First-principles data

Within DFT (r2SCAN), Sc₃Rh₂Ir (space group P3̄m1) is found to have a plasma frequency ω_p of 3.95 eV, an RMS Fermi velocity of 5.80 ×10⁵ m/s, a product of electrical resistivity ρ and carrier mean free path λ of 19.6 ×10⁻¹⁶ Ω m², a plasma frequency along the direction where it is lowest of 3.93 eV, a maximum plasma frequency of 3.96 eV and a figure of merit ρλ along the optimal transport axis of 19.5 ×10⁻¹⁶ Ω m².
C₈H₁₆N₂O₂ (space group P2₁/c) was studied in r²SCAN+rVV10, where its convex hull distance ΔE_hull equals 116 meV/atom, its cohesive energy E_c equals 4.37 eV/atom and its mass per unit volume equals 1.21 g/cm3.
Within r²SCAN+U, Y₂TiVO₆ (space group P2₁/c) (300 K) is found to have an ω at 50% κ_ph accumulation (100 nm grains) of 87 cm-1 and an ω at 90% κ_ph accumulation (100 nm grains) of 272 cm-1.
MnB₂ (space group P6/mmm) (+1.2% strain applied along the [0001] axis) was studied in DFT-PBEsol, where its volume equals 7.5 A^3/atom. Experiment gives unstrained MnB2 (P6/mmm) a volume of 7.92 Å³/atom (diffraction).
Li4NiNbO6 (space group C2) was studied in r²SCAN+U, where its electron effective mass along the b axis equals 2.9 m₀, its electron effective mass at 6° from the normal to the ab plane equals 3.7 m₀ and its electron effective mass m_e* at 6° from a equals 10 m₀.
Within hybrid DFT (HSE06), cubic double perovskite Ba₂ScOsO₆ is found to have a computed electronic band gap of 1.70 eV.
The (010) surface plane of AuIn₄S₃ (space group Pmmn) (outermost layer half a plane of In, subsurface S and, on the other side, outermost layer half a plane of In, subsurface AuIn₂S) was studied in r²SCAN+rVV10, where its average surface energy equals 0.48 J/m² and its half the trace of the mean surface stress tensor (tensile positive) equals 0.6 N/m.
NaTmGeO4 (space group Pnma) was studied in DFT (r2SCAN), where its frequency of the most intense Raman mode equals 794 cm-1, its percent of the area under the Raman spectrum due to the strongest band equals 32, its scattering efficiency of the strongest Raman line equals 78 ×10⁻⁹ per cm per sr, its Raman scattering efficiency integrated over the whole spectrum equals 250 ×10⁻⁹ per cm per sr and its average electronic contribution to the dielectric constant equals 3.07.